With DFT (PBEsol), we obtain for Ag4InGa [C2/m] (2 + 2 superlattice) a K$_0$ of 99 GPa. Calculations on InZnAu$_4$ [P2$_1$/m] with r2SCAN meta-GGA yield an absorption cross section per unit volume of a small sphere in water from 400 to 700 nm of 18 μm²/μm³ and an absorption cross section per unit volume of a small sphere in water from 700 to 1350 nm of 2.5 μm²/μm³. In the lab, SnCd2O4 (Pbam) shows a = 5.546, b = 9.888, c = 3.193 Å (diffraction, on the paper's own axes). With PBE0, we obtain for SnCd$_2$O$_4$ [Pbam] a cell parameter a of 5.568 angstrom, a unit cell dimension b of 9.963 angstrom and a unit-cell edge length c of 3.194 angstrom. With DFT (PBEsol), we obtain for CdPa$_2$C [P6$_3$/mmc] a modulus of rigidity (G) of 37 GPa and a Young's modulus of elasticity of 96 GPa. Calculations on BiTi$_2$Zr$_2$As [I4mm] with r2SCAN meta-GGA yield a magnetic moment per atom of 0.00 μB/atom. With PET-MAD-S 1.6 (machine-learned potential), we obtain for Rh$_5$Ti [Cmmm] (at 5 GPa) a mean atomic volume of 13.7 A^3/atom. With DFT (PBEsol), we obtain for P substituting for As in In3AlN3As [Pm] (1 in 4) an energy of substitution of -0.32 eV. Calculations on PbFe$_3$Sb$_2$ [P-6m2] with HSE06 hybrid DFT yield a formation energy from the elements of 0.10 eV/atom. With PBE0, we obtain for the Al$_{La}$–Zr$_{La}$ pair in hexagonal La$_2$O$_3$ [P-3m1] (remark: the host may rearrange around Al_La–Zr_La(+2)) a charge-state transition level (2+/+) referenced to the VBM of 0.93 eV. Calculations on NiFrAsO$_4$ [R-3] with r2SCAN+U yield an in-plane electron effective mass m*$_{ab}$ of 0.37 m_e and a c-axis electron effective mass of 0.41 m_e. Calculations on a P-6m2 LiPd(10-10)/R3m CsGeI$_3$(11-20) stack, lattice match 2 with r2SCAN+rVV10 (remark: this method failed a lab check: work of separation) yield a work of separation per unit area of 1.29 J/m^2. With r2SCAN+rVV10, we obtain for 74.6HfO$_2$-11.2Ta$_2$O$_5$-7.1Y$_2$O$_3$-7.1SiO$_2$ glass (mol%) (remark: a learned potential made the glass) a mass density of 8.307 g/cc, a Young's modulus of elasticity of 122.426 GPa, a mean coordination of the cations of 6.159, an average nearest-neighbor bond length of 2.089 angstrom and a ΔE$_f$ of -3.558 eV/atom. With HSE06+SOC, we obtain for holes in CaAs [P-62m] a Seebeck coefficient at 600 K and a carrier concentration of 1e+18 cm⁻³ of -157 uV/K, a Seebeck coefficient at 600 K and a carrier concentration of 1e+19 cm⁻³ of 210 uV/K, a Seebeck coefficient at 600 K and a carrier concentration of 1e+20 cm⁻³ of 137 uV/K and a Seebeck coefficient at 600 K and a carrier concentration of 1e+21 cm⁻³ of 54 uV/K. Calculations on Al$_3$Pd$_2$IrSc$_3$ [P-62m] with r2SCAN meta-GGA yield a plasma frequency ω$_p$ of 3.28 eV, a root-mean-square Fermi velocity of 3.44 ×10⁵ m/s, a figure of merit ρ$_{0λ}$ of 17.1 ×10⁻¹⁶ Ω m², a smallest intraband plasma frequency of 2.61 eV, a largest intraband plasma frequency of 4.32 eV and a ρ$_{0λ}$ along the best axis of 9.14 ×10⁻¹⁶ Ω m². With r2SCAN meta-GGA, we obtain for AlW [P4/nmm] a CIELAB lightness of 71, a redness (a*) of 1, a color parameter b* of -6 and a chroma C* of 6. With r2SCAN meta-GGA, we obtain for the (10-10) surface of RhPb [P6/mmm] (ending in Pb over 2 Rh) an E$_{vac}$ − E$_F$ of 4.02 eV. With PET-MAD-S 1.6 (machine-learned potential), we obtain for InAl2NAsP [Pm] (1 + 1 superlattice) a polycrystalline shear modulus in the Voigt-Reuss-Hill approximation of 45.32 GPa, an E$_{Hill}$ of 116.0 GPa, a Voigt-Reuss-Hill Poisson ratio ν$_{VRH}$ of 0.280, a Vickers hardness (empirical model) of 6.843 GPa, a speed of sound (longitudinal, polycrystalline) of 5.990 km s⁻¹ and an isotropic aggregate V$_S$ of 3.313 km s⁻¹. Calculations on RuBiO$_4$ [Pc] with r2SCAN meta-GGA yield a T$_{MFA}$ of 611 K, a T$_{CW}$ of -537 K, a total magnon bandwidth W$_{mag}$ of 143 meV and a fastest spin-wave speed of 61 km s⁻¹. With HSE06 hybrid DFT, we obtain for Ir$_2$SnPbO$_6$ [P6$_3$/m] a formation energy from the elements of -1.00 eV/atom. With r2SCAN with HSE06 band edges, we obtain for Ti on Nb's site in Ba3MgNb2O9 [P-3m1] a charge-state transition level (0/-) referenced to the VBM of 0.98 eV and a charge-state transition level (0/-) under the CBM of 3.29 eV. Experimentally, unstrained AlCuSe2 (chalcopyrite, I-42d) has a band gap of 2.67 eV. With DFT (PBEsol), we obtain for chalcopyrite AlCuSe$_2$ (-2% biaxial strain in the (100) plane) a calculated energy band gap of 0.99 eV. With r2SCAN and r2SCAN+rVV10, we obtain for BiBa$_4$PO [I4mm] a highest polar LO phonon frequency of 317 cm-1. With HSE06 hybrid DFT, we obtain for W$_2$V [I4/mmm] a lowest Γ-point phonon frequency excluding acoustic modes (imaginary reported as negative) of 162.3 cm-1. Calculations on Ti$_3$PdTe$_6$ [R-3] with r2SCAN meta-GGA yield an absorption cross section per unit volume of a small sphere in water from 400 to 700 nm of 16 μm²/μm³ and an absorption cross section per unit volume of a small sphere in water from 700 to 1350 nm of 7.0 μm²/μm³. Calculations on Sn$_2$Zn$_3$PtRh [P6$_3$/mmc] with r2SCAN meta-GGA yield a V$_{zz}$(Rh) of -3.19 ×10²¹ V/m², an EFG asymmetry parameter η at the Rh site of 0.00, a V$_{zz}$(Sn) of -7.56 ×10²¹ V/m² and an EFG asymmetry parameter η at the Sn site of 0.00. Calculations on Co$_3$Ba$_2$N$_2$ [Cmce] with r2SCAN shifted to the HSE06 gap yield a static refractive index n(0) of 4.92, an optical dielectric constant of 24.2, a real part of the complex refractive index at 589 nm of 2.59, an optical anisotropy Δn in the long-wavelength limit of 2.550, an optical anisotropy Δn (589 nm) of 0.628 and a threshold energy for direct absorption of 1 per micrometer of 0.19 eV. Calculations on CuIn$_5$ [P-3m1] with DFT (PBEsol) yield a lowest Γ-point phonon frequency excluding acoustic modes (imaginary reported as negative) of 17.90 cm-1. Calculations on AlZn$_4$Ca$_5$ [P4/mmm] with r2SCAN meta-GGA yield a spectral extent of optical hyperbolicity of 0.00 eV and a ⟨ε$_2$^inter⟩ (800–2500 nm) of 12. Calculations on Pu$_3$ThK$_4$Se$_8$ [R-3m] with r2SCAN+rVV10 yield a local magnetic moment on Th of 0.05 Bohr magnetons and a local magnetic moment on Pu of 5.05 Bohr magnetons. Calculations on WPaPbO$_6$ [P-31c] with r2SCAN meta-GGA yield a calculated energy band gap of 0.06 eV. Calculations on Fe$_2$MgBa$_2$B$_2$P$_4$O$_{18}$ [P1] with r2SCAN+U yield a magnetic moment per atom of 0.00 μB/atom. With PET-OMAD-S (machine-learned potential), we obtain for In$_4$Pd$_2$CaSrSi$_2$ [C2] a K$_0$ of 68 GPa.